We ran GFN1-xTB (tight binding) on TiS2 in Pa-3, cubic and found that its average DOS within approximately ±0.4 eV of the Fermi level is 1.791 states/eV per atom, its G_VRH is 63.07 GPa, its aggregate Young's modulus Y (VRH) is 155.1 GPa, its energy relative to the 1T phase is -98.51 meV/atom, its VRH Poisson's ratio is 0.230 and its longitudinal sound velocity v_l (polycrystalline) is 6.922 km s⁻¹.
We ran r2SCAN+rVV10 on CsLuMnS3 in Cmcm and found that its Lu NQCC (absolute value) is 785 MHz, its frequency of the uppermost Lu NQR line is 163 MHz, its zz component of the Mn electric-field-gradient tensor in its principal axis system is -3.95 ×10²¹ V/m², its asymmetry parameter of the electric field gradient at Mn is 0.33, its Mn NQCC (absolute value) is 31.5 MHz and its frequency of the uppermost Mn NQR line is 9.27 MHz.
We ran PBEsol + SOC on LaPtGe2 in Cmcm and found that its ħω_ph at 50% of cumulative ρ(77 K) is 9.0 meV.
We ran r2SCAN on MgAg2SnTe4 in I-4 (+2.4% uniaxial strain along [100]) and found that its frequency of the lowest Γ-point optical mode (negative values denote imaginary frequencies) is 27.72 cm-1.
When Pb4ZrTi3O12 in I4mm is calculated with r2SCAN, the modulus of elasticity in shear is 43.4 GPa, the Young's modulus is 110 GPa, the Poisson's ratio (μ) is 0.27, the ρ_calc is 7.77 g/cm^3, the bulk modulus (K) is 50.6 GPa and the A^U is 5.2.
We ran r2SCAN+rVV10 on YSbTe in Pnma, orthorhombic and found that its effective hole mass parallel to b is 0.24 mₑ, its m_h* (∥ a) is 0.26 mₑ and its c-axis hole effective mass is 1.8 mₑ.
When VWO4 in P-1 is calculated with r2SCAN+U, the E(VB) − E(VB−1) in the spin channel of the valence-band maximum is 0.12 eV.
When Ga3AlN4 in P-43m, cubic (+1.6% uniaxial strain along [001]) is calculated with DD-RSH-CAM, the theoretical E_g (direct) is 4.013 eV. Experiment gives Ga3AlN4 (alloy, P63mc) a band gap of 3.95 eV (film, 106 nm, 300 K, spectroscopic ellipsometry).